Calculations on Sc10Sb3P5Te2 (space group Amm2) with MACE-MPA-0 (machine-learned potential) yield a volume per atom of 22.3 Å³/atom. Calculations on schafarzikite-type NiSb₂O₄ with HSE yield a magnitude of the largest Ni magnetic moment within atomic spheres of 1.72 Bohr magnetons. With r²SCAN, we obtain for the orthorhombic TaVO₅ (1 0 1) surface (space group Pnma, #62) (outermost layer a half layer of O, subsurface Ta) an E_surf of 1.03 J m-2. Calculations on orthorhombic NiV₂O₆ (nickel(II) metavanadate) (space group Pmma, #51) with HSE (remark: the magnetic order is undecided) yield a net magnetic moment μ of 0.22 μ_B/atom. With SOGGA, we obtain for rhombohedral LiScAlBiO₆ (space group R3, #146) (-3% uniaxial strain along [1-100]) a calculated electronic band gap of 1.35 eV. With HSE, we obtain for the tetragonal AgCuHgSiS₄ (0 0 1) surface (space group I-4, #82) (outermost layer Ag (out of AgCu), subsurface 2 S, from the bulk band edges) a surface ionization potential (IP) of 5.46 eV. With r²SCAN, we obtain for monoclinic ordered RhSb₀.₇₅As₀.₂₅ (space group Pm, #6) a principal component of the electric field gradient at the arsenic site of 10.9 ×10²¹ V/m², an EFG asymmetry (As) of 0.52, a magnitude of e²qQ/h at the As site of 82.3 MHz and a highest zero-field quadrupole resonance frequency of the As nuclei of 43.0 MHz. With r²SCAN with HSE06 band edges, we obtain for a Biᵢ center in antiperovskite Ca₃BiN a PL band width W(300 K) for electron capture by the 0 state of 0.33 eV. With HSE06 with spin–orbit coupling, we obtain for Si0.03125Ge0.96875/GaAs0.375P0.375Sb0.25 on Ge(110) a valence band discontinuity ΔE_v (positive if higher in Si₀.₀₃₁₂₅Ge₀.₉₆₈₇₅) of 0.364 eV, a calculated band gap of Si₀.₀₃₁₂₅Ge₀.₉₆₈₇₅ of 0.724 eV and a calculated band gap of GaAs₀.₃₇₅P₀.₃₇₅Sb₀.₂₅ of 1.331 eV. Calculations on NbFe4Al3 (space group P4/mmm) with r²SCAN yield a spectral reflectance R(λ) at 450 nm of 49 %, a spectral reflectance R(λ) at 550 nm of 51 %, a spectral reflectance R(λ) at 633 nm of 47 % and a spectral reflectance R(λ) at 650 nm of 46 %. With r²SCAN+SOC, we obtain for a Cᵢ⁰ center in monoclinic Mg₃IrZn₈ (space group Cm, #8) (36-atom cell) an average DOS within approximately ±0.4 eV of the Fermi level of 0.234 states/eV per atom. With r²SCAN+U, we obtain for alpha-calcium chromite a net magnetic moment μ of 0.00 μ_B/atom. With PET-MAD-S 1.6 (machine-learned potential), we obtain for the tetragonal ordered Cd₀.₂Zn₀.₈S₀.₂Se₀.₈ (1 0 0) surface (space group I-4m2, #119) (8.0 Å film) an E_surf of 0.42 J m-2. Calculations on Ti2NbIr (space group Ama2) with PET-OMAD-S (machine-learned potential) (remark: without LO-TO splitting) yield a highest phonon wavenumber at q = 0 (without LO–TO splitting) of 306 cm⁻¹. With HISS, we obtain for the tetragonal Ta₅Pd (1 1 0) surface (space group P4/mmm, #123) (4.6 Å film) an average DOS within approximately ±0.2 eV of the Fermi level of 0.753 states/eV per atom. Calculations on Ge–Se glass (19 at.% Ge and 81 at.% Se) with r²SCAN+rVV10 (remark: a learned potential made the glass) yield an isochoric specific heat capacity from harmonic phonons at 500 K of 0.314 J g⁻¹ K⁻¹ and an isochoric specific heat capacity from harmonic phonons at 600 K of 0.316 J g⁻¹ K⁻¹. Calculations on Ba2IrZn2 (space group C2/m) with r²SCAN yield an elastic modulus c46 of 0.5 GPa. Calculations on orthorhombic LaGe₂ (lanthanum digermanide) (space group Cmmm, #65) with r²SCAN yield a volume per atom of 24.2 Å³/atom. With HSE, we obtain for orthorhombic KCuThS₃ (space group Cmcm, #63) a calculated lowest direct bandgap of 3.03 eV, a calculated energy gap including spin-orbit interaction of 2.98 eV and a calculated minimum direct band gap with spin-orbit coupling of 3.02 eV. When it is measured, the band gap is 2.95 eV (optical measurement). With r²SCAN, we obtain for cubic LiLuNiSn (space group F-43m, #216) (+2% biaxial strain in the (001) plane, other dimensions held) a lowest optical-branch frequency at the BZ center (negative for an imaginary mode) of 134.5 cm⁻¹. With r²SCAN+U, we obtain for trigonal PbBiPuO₆ (space group P-31c, #163) a principal component of the electric field gradient at the lead site of 4.30 ×10²¹ V/m², an EFG asymmetry (Pb) of 0.01, a principal component of the electric field gradient at the bismuth site of 2.45 ×10²¹ V/m², an EFG asymmetry (Bi) of 0.01, a magnitude of e²qQ/h at the Bi site of 25.0 MHz and a highest zero-field quadrupole resonance frequency of the Bi nuclei of 4.16 MHz. Calculations on a F_Te center in trigonal Ba₂CaTe₃ (space group P-3m1, #164) (site 2d at 1/3 2/3 0.86) with HSE yield a charge-state transition level (0/+) referenced to the VBM of 2.14 eV and a charge-state transition level (0/+) under the CBM of 0.04 eV. Calculations on free holes in hexagonal BaHgSn (space group P6₃/mmc, #194) with r²SCAN with spin–orbit coupling (remark: The undoped crystal's own electrons and holes change the coefficient by 10 μV/K or more up to 10²⁰ per cm³ at 300 K, up to 10²⁰ at 600 K and up to 10²⁰ at 900 K, and the second set's often at heavier doping and lower temperature too. Those values, of which some even have their sign reversed, hang on the overlap, and on giving electrons and holes the same relaxation time. r2SCAN can close a real gap) yield a S at carrier concentration 1e+19 cm⁻³ and T = 300 K of 2 μV/K, a S at carrier concentration 1e+20 cm⁻³ and T = 300 K of 11 μV/K and a S at carrier concentration 1e+21 cm⁻³ and T = 300 K of 21 μV/K. With r²SCAN with HSE06 band edges, we obtain for a Cᵢ center in monoclinic gallium sesquioxide (remark: further charges may be stable) a zero-phonon line for hole capture in charge state 0 of 2.86 eV, a structural relaxation energy after a defect of charge 0 captures a hole of 1.10 eV, a ⟨ħω⟩ (h⁺ capture, initial q = 0) of 91 meV, a lower bound on the HR factor for hole capture at charge 0 of 12.1, a classical activation barrier to radiationless hole capture at a centre of charge 0 of 0.70 eV and an emission maximum assuming radiative hole capture by a center of charge 0 of 1.75 eV.